Simulation summary

* RbTlCaCl₄ [I4mm, No. 107]: r2SCAN+rVV10 shifted to the HSE06 gap long-wavelength refractive index 1.72, high-frequency dielectric constant 2.96, optical constant n at 589 nm 1.75, long-wavelength birefringence 0.032, birefringence at 589 nm 0.034, Abbe value 32
* Ta₃Mo₅ [P2/m, No. 10]: r2SCAN reflectivity (450 nm) 57 %, reflectivity (550 nm) 56 %, reflectivity (633 nm) 59 %, reflectivity (650 nm) 60 %
* Y₂ScRh₃, (010) slab, slab thickness ca. 14 Å, Miller indices {110} in the underlying cubic lattice, Co substitution at the outermost Rh positions: PBEsol (remark: doubtful) N(E) within ~0.2 eV of E_F 0.705 states/eV per atom
* ferroelectric SrBi₂Ta₂O₉: HSE06 high-frequency dielectric constant 4.79, min ω_opt(Γ) 36 cm-1, highest zone-centre vibrational frequency including the LO shift 930 cm-1 [measured: electronic permittivity = 5.3]
* NiB [Cmcm, No. 63]: LDA ΔH_f -0.31 eV/atom [measured: formation enthalpy = -46 kJ/mol (quoted from thermochemical reference data)]
* Rb₂GaScO₄ [P2/m, No. 10]: HSE06 B_0 110 GPa
* CrFe₁₂Ge₃ [Pm-3m, No. 221]: r2SCAN local magnetic moment on Cr -2.31 μ_B, local magnetic moment on Ge -0.06 μ_B
* KBa₃₁Ti₇PN₃₂ [P1, No. 1]: r2SCANh ΔH_f -0.99 eV/atom
* Hf₂SnN MAX phase: r2SCAN ΔH_f -1.09 eV/atom
* Ba2CdWO6 [I4/m], at 4 GPa: HSE06+BSE binding energy of the lowest zero-momentum exciton 1.003 eV, lowest bright exciton energy 4.217 eV, BSE refractive index at 589 nm 2.258
* AlGaSb (Al content 50%)/Hg₀.₅Zn₀.₅Se₀.₃₁₂₅Te₀.₆₈₇₅, pseudomorphic on GaSb(110): HSE06 + spin-orbit coupling band offset VBM(Al₀.₅Ga₀.₅Sb) − VBM(Hg₀.₅Zn₀.₅Se₀.₃₁₂₅Te₀.₆₈₇₅) 0.278 eV, calculated energy gap of Al₀.₅Ga₀.₅Sb 1.152 eV, calculated energy gap of Hg₀.₅Zn₀.₅Se₀.₃₁₂₅Te₀.₆₈₇₅ 0.587 eV
* C₇H₆Bi₂ [P2₁, No. 4]: r2SCAN+D3(BJ) (remark: doubtful) hole eff. mass (directional harmonic avg.) 2.417 mₑ
* NaTlAc₂Te₄ [P2/m, No. 10]: r2SCAN+rVV10 average volume per atom 38.3 Å3/atom
* Ni₇GaP₂ [I4/mmm, No. 139], neutral Ni vacancy (12-fold site), 50-atom host supercell, chemical potentials taken from the elemental phases: r2SCAN E_f 0.93 eV
* NaFeI₄ [I-4, No. 82]: HSE06 (remark: not the ground state) calculated band gap 2.27 eV
* Ca₂Rh₃P₃ [Pmmn, No. 59]: r2SCAN reflectivity (450 nm) 45 %, reflectivity (550 nm) 51 %, reflectivity (633 nm) 52 %, reflectivity (650 nm) 52 %